Calculated properties

Rb2MgPu2S6 (C2/m) / DFT-HSE06 / computed E_g^dir 1.83 eV
K2TcO3F3 (P3m1) / DFT-HSE06 / computed E_g^dir 4.52 eV
Be3Al2Si6O18 beryl / DFT-HSE06 / computed E_g^dir 7.33 eV [experiment: band gap 8.9 eV (single crystal, 300 K, estimate from VUV reflection and luminescence excitation spectra)]
CsUBr6 (R-3m) / DFT-HSE06 / computed E_g^dir 2.67 eV
BiOSe (I4/mmm) / GW (G0W0 from r²SCAN) / computed E_g^dir 1.28 eV / Z factor at the valence band edge 0.76 / renormalisation factor Z at the conduction-band minimum 0.80 / computed E_g^SOC 0.93 eV / computed minimum vertical band gap in the presence of SOC 1.05 eV
SbS8Cl3 (P-1) / DFT-HSE06 / computed E_g^dir 3.55 eV / computed E_g^SOC 3.50 eV / computed minimum vertical band gap in the presence of SOC 3.54 eV
Ce4UO10 (I4/m) / DFT-HSE06 / computed E_g^dir 0.29 eV
BeP2 (I4_1/a) / DFT-HSE06 / computed E_g^dir 1.84 eV / density 2.51 g/cm³ / signed distance to the hull of all other phases (positive above) -224 meV atom⁻¹ [experiment: BeP2 (phase not stated): density 2.49 g/cm³]
CuMgO2 (I4_1/amd) / r²SCAN+U / computed E_g^dir 1.48 eV
TiTcPtAl (F-43m) / DFT-HSE06 / computed E_g^dir 0.72 eV / computed E_g^SOC 0.68 eV / computed minimum vertical band gap in the presence of SOC 0.68 eV
Ba3P2 (P-3m1) / DFT-HSE06 / computed E_g^dir 1.00 eV / computed E_g^SOC 0.82 eV
WO(PO4) (Pna2_1) / DFT-HSE06 / computed E_g^dir 0.83 eV
PbInSe2Br (P2_1/m) / DFT-HSE06 / computed E_g^dir 2.20 eV / computed E_g^SOC 1.71 eV / computed minimum vertical band gap in the presence of SOC 2.06 eV
Cs2Te2 (Pbam) / DFT-HSE06 / computed E_g^dir 1.92 eV
YIrS3 (Pnma) / DFT-r2SCAN / computed E_g^dir 1.01 eV
K2HgMnCl6 (P-1) / r²SCAN+U+rVV10 / computed E_g^dir 1.65 eV / computed E_g^SOC 1.64 eV
löllingite-type RuAs2 / GW (G0W0 from r²SCAN) / computed E_g^dir 1.11 eV / Z factor at the valence band edge 0.75 / renormalisation factor Z at the conduction-band minimum 0.75 / computed E_g^SOC 0.86 eV / computed minimum vertical band gap in the presence of SOC 1.11 eV [experiment: optical gap 0.8 eV (powder, 295 K, approximate, diffuse reflectance)]
AlPaTiO6 (P-31c) / DFT-r2SCAN / computed E_g^dir 3.25 eV / computed E_g^SOC 3.06 eV
Ba3Bi2MgO9 (P-3m1) / DFT-HSE06 / computed E_g^dir 0.78 eV / computed E_g^SOC 0.74 eV / computed minimum vertical band gap in the presence of SOC 0.76 eV
InSnTe3 (P-31m) / DFT-HSE06 / computed E_g^dir 0.98 eV / computed E_g^SOC 0.61 eV / computed minimum vertical band gap in the presence of SOC 0.74 eV
Cu2MnBr8 (P-1) / DFT-HSE06 / computed E_g^dir 1.53 eV
Ga2V2O7 (C2/c) / r²SCAN+U / computed E_g^dir 0.91 eV
LiTaO3 (Pnma) / DFT-HSE06 / computed E_g^dir 4.27 eV / computed E_g^SOC 4.27 eV / computed minimum vertical band gap in the presence of SOC 4.27 eV [experiment: LiTaO3 (R3c): smallest direct gap 4.9 eV (298 K), band gap 4.7 eV]
InAl3Sb4 (Pmn2_1) / DFT-HSE06 / computed E_g^dir 1.38 eV
Ba2NdIrO6 (Fm-3m) / DFT-HSE06 (remark: 4f levels left out) / computed E_g^dir 1.26 eV
Pb2CrF6 (P-1) / DFT-HSE06 / computed E_g^dir 3.79 eV / computed E_g^SOC 3.44 eV
ThTe2 (P42_12) / DFT-HSE06 / computed E_g^dir 1.43 eV
Dy2CF2 (P-3m1) / DFT-HSE06 (remark: 4f levels left out) / computed E_g^dir 2.05 eV
NaMoO(P2O7) (P212121) / DFT-HSE06 / computed E_g^dir 3.33 eV
C13H9N2O3ReS (P-1) / r²SCAN+rVV10 / computed E_g^dir 1.78 eV / computed E_g^SOC 1.75 eV
Mg2Sc2Te5 (C2/c) / r²SCAN+rVV10 / computed E_g^dir 1.24 eV
Sr2OsO5(OH) (P1) / DFT-r2SCAN / computed E_g^dir 0.43 eV / computed E_g^SOC 0.42 eV